Computed values

Task: estimate the SevenNet-0+D3(BJ) (machine-learned potential) result for PNO2F6 (space group Cmmm, No. 65) (under 1 GPa).
Answer: cell volume per atom 11.9 A^3/atom

Q: What does vdW-DF3-opt2 give for gamma-CuTi-type TiAg?
A: The cell volume per atom is 16.9 A^3/atom.
Measurements on TiAg (P4/mmm) find a volume of 17.17 Å³/atom (diffraction).

Q: What does r²SCAN give for ScPd7Sb2 (space group I4/mmm, No. 139)?
A: The cell volume per atom is 17.8 A^3/atom.

Task: estimate the r2SCAN+rVV10 result for Sc6SnSb5 (space group C2/m, No. 12).
Answer: cell volume per atom 25.2 A^3/atom

Q: What does LDA give for ZrTi2Se6 (space group P-3m1) (-3.6% uniaxial strain along [1-100])?
A: The cell volume per atom is 20.8 A^3/atom.

Q: What does HSE06 give for MgZnO2 (space group P4/mmm)?
A: The cell volume per atom is 9.5 A^3/atom.

Q: What does r2SCAN+U give for Co8OsO4(SO4)7 (space group Pm, No. 6)?
A: The cell volume per atom is 11.4 A^3/atom.

Q: What does r²SCAN give for CrZrNb10Te16 (space group Pm)?
A: The cell volume per atom is 27.0 A^3/atom.

Task: estimate the r²SCAN result for NdNi4In (space group F-43m).
Answer: cell volume per atom 14.8 A^3/atom

Q: What does r2SCAN+rVV10 give for Au3SbSe4 (space group P-1, No. 2)?
A: The cell volume per atom is 24.5 A^3/atom.

Task: estimate the r²SCAN result for In2Mo6Se7 (space group R3, No. 146).
Answer: cell volume per atom 21.3 A^3/atom

Q: What does MS2 give for osmium sesquisilicide (space group Pbcn, No. 60)?
A: The cell volume per atom is 13.9 A^3/atom.
When Os2Si3 (Pbcn) is measured, the volume is 13.74 Å³/atom (diffraction).

Q: What does AM05 give for PbMgSnS3 (space group Imm2, No. 44)?
A: The cell volume per atom is 23.1 A^3/atom.

Q: What does rVV10 give for CSe2 (space group C2/c)?
A: The cell volume per atom is 28.4 A^3/atom.

Q: What does PBEsol give for pyrite-type PbO2 (space group Pa-3) (+3% uniaxial strain along [001])?
A: The cell volume per atom is 13.0 A^3/atom.
In the lab, unstrained PbO2 (P42/mnm) shows a volume of 13.88 Å³/atom (diffraction).

Q: What does r²SCAN give for CaLa2Au (space group P4mm, No. 99)?
A: The cell volume per atom is 32.4 A^3/atom.